Compound	Space group	Case	experiment	Theory	Remark	Result
SbS2	P2_1	-	-	r²SCAN+rVV10	-	energy above hull 21 meV/atom; cohesive energy 3.23 eV/atom; density 4.28 g/cm³; formation energy with spin-orbit coupling -0.237 eV/atom
Zr2SnC MAX phase	-	-	a = 3.35, c = 14.57 Å (MAX phase)	SCAN	-	lattice constant a 3.376 Å; lattice constant c 14.548 Å
Ca2MgMoO6	C2/m	-	-	r2SCAN meta-GGA	-	energy above hull 20 meV/atom; cohesive energy 5.73 eV/atom; density 4.26 g/cm³
cotunnite PbCl2	Pnma	(001) surface, 19.9 Å film	-	TASK	-	surface ionization energy 7.60 eV
HfZrTiNi2Pd2As4	Pm	-	-	r2SCAN meta-GGA	-	mean Bader basin volume (Hf) 13.5 Å³; mean Bader basin volume (Zr) 13.4 Å³; mean Bader basin volume (Ti) 10.7 Å³; mean Bader basin volume (Ni) 12.5 Å³; mean Bader basin volume (Pd) 18.3 Å³; mean Bader basin volume (As) 20.6 Å³
InMoO4	C2/c	T = 300 K	-	r²SCAN+U	-	lattice thermal conductivity within one 100 nm grain (a) 4.7 W/(m K); lattice thermal conductivity within one 100 nm grain (b) 2.4 W/(m K); lattice thermal conductivity within one 100 nm grain (c) 4.8 W/(m K)
YO	R-3m	-	-	r2SCAN meta-GGA	-	states at the Fermi level 0.18 per eV per atom
Heusler Ni2NbGa	Fm-3m	-	a = 5.956 Å (experimental value quoted from Waki et al.)	PBE+D3	-	lattice constant a 5.921 Å
Au(111) on TiO2-ended SrTiO3(001) (cubic perovskite structure)	-	-	-	r²SCAN+rVV10	this method failed a lab check: a work of adhesion's change between two substrates	work of separation 0.88 J/m²; work of adhesion (at most twice the metal's surface energy) 0.88 J/m²; contact angle 107 degrees
KAgBiCl6	C2	-	-	r²SCAN+rVV10	-	volume 30.1 Å³ per atom
LiNiO2	C2/m	-	-	r²SCAN+U	-	shear modulus 92 GPa; Young's modulus 231 GPa
HoAlF6	Fm-3m	-	-	r2SCAN meta-GGA	-	volume 15.5 Å³ per atom